Computed values

[DFT-r2SCAN] spinel Cr2HgS4, 600 K: cubic forces at classical thermal displacements percent of harmonic = 24, four phonon percent of heat carrying phonons scattering = 15, tunnelling percent of conductivity = 12
[DFT-r2SCAN] Hf10Si7 (space group P-31m): mean interband ε2 from 800 to 2500 nm = 35
[DFT-r2SCAN] Ni2TeY2 (space group P-6m2), neutral vacant Ni site (site 1 of 2), cell size N_atoms = 35: density of states within about 0.4 eV of the Fermi level = 0.771 states/eV per atom
[DFT-r2SCAN] CaYCu4Si4 (space group P4/mmm): wavelength (dip in reflectance) = 400 nm, reflectance (dip in reflectance) = 42 %
[r²SCAN+rVV10] Ir3Si4(100)/NbB(111) junction: work of separation = 4.23 J/m², shortest distance across = 2.00 Å, contact potential = 0.634 eV
[DFT-r2SCAN] N4ThY4 (space group I4/m): shear modulus = 81 GPa, Young's modulus = 201 GPa
[r²SCAN+rVV10] Pt(111)/TiAl3(112) junction: work of separation = 5.42 J/m², shortest distance across = 2.53 Å, contact potential = 1.59 eV
[LDA (VWN)] black phosphorus (P), +3% shear deformation between [100] and [001]: theoretical band gap = 0.00 eV [experiment: unstrained P (orthorhombic layered black phosphorus, Cmce): band gap = 0.3 eV (electrical measurements)]
[DD-RSH-CAM] wolframite-type ScTaO4 (space group P2/c), W on Ta's site: emission width at 300 K (hole capture at charge 0) = 0.78 eV
[r²SCAN+rVV10] CoAu2(CN)8·8H2O (space group P-1): sizes of spin moments (with spin-orbit coupling, Co) = 2.60 μB, net spin moment (with spin-orbit coupling) = 3.00 μB per formula unit
[DFT-r2SCAN] CuF6Rh (space group R-3), fluorine 1s core state, reference: LiF, in space group 225: binding energy shift = 0.55 eV, initial state part of the shift = 3.45 eV, screening part of the shift = -2.90 eV
[PBEsol + spin-orbit coupling] Au3Hf (space group Pmmn): superconducting temperature at other mu star (0.10) = 0.20 K, superconducting temperature at other mu star (0.16) = 0.00 K